Simulation summary

* tetragonal La₄PtAg₃ (space group P4/mmm, tetragonal): DFT (r2SCAN) elastic constant (C11) 85.3 GPa, elastic constant (C12) 48.0 GPa, elastic constant (C13) 50.9 GPa, elastic constant (C33) 82.9 GPa, elastic constant (C44) 13.6 GPa, elastic constant (C66) 19.0 GPa
* hexagonal Y₃Au₂Al₃ (space group P6̄2m, hexagonal): DFT (r2SCAN) colour CIELAB (L*) 81, colour CIELAB (a*) 1, colour CIELAB (b*) 10, colour CIELAB (C*) 10
* L12 Pt₃Pb: DFT (r2SCAN) volume 17 Å³/atom; vs measured: volume = 16.71 Å³/atom (diffraction)
* orthorhombic CaHBr (space group Cmcm, orthorhombic): r2SCAN+rVV10 energy above hull 17 meV/atom, cohesive energy 3.54 eV/atom, density 3.19 g/cm³; vs measured: CaHBr (PbClF type, P4/nmm): density = 3.38 g/cm³ (298 K)
* monoclinic Cs₂AcLaSe₃S (space group Pm, monoclinic): DFT (PBEsol) (remark: doubtful) mean electron effective mass 0.55 m_e
* CaZn2 (space group P6/mmm): DFT (r2SCAN) reflectance (450 nm) 68 %, reflectance (550 nm) 67 %, reflectance (633 nm) 75 %, reflectance (650 nm) 80 %
* monoclinic Ga₂O₃, pair made of a C atom occupying an O lattice site and a Ge atom occupying a Ga lattice site (C_O–Ge_Ga): hybrid DFT (HSE06) (remark: C_O–Ge_Ga(+5) may not be converged; the host may rearrange around C_O–Ge_Ga(+5)) metastable transition level above valence band (+6/+5) 0.53 eV, metastable transition level below conduction band (+6/+5) 3.66 eV, metastable transition level above valence band (+5/+4) 2.06 eV, metastable transition level below conduction band (+5/+4) 2.13 eV
* monoclinic ordered Mg₀.₇Zn₀.₃ (space group C2/m, monoclinic): DFT (r2SCAN) mean Bader charge (Mg) 1.29 e, mean Bader charge (Zn) -3.00 e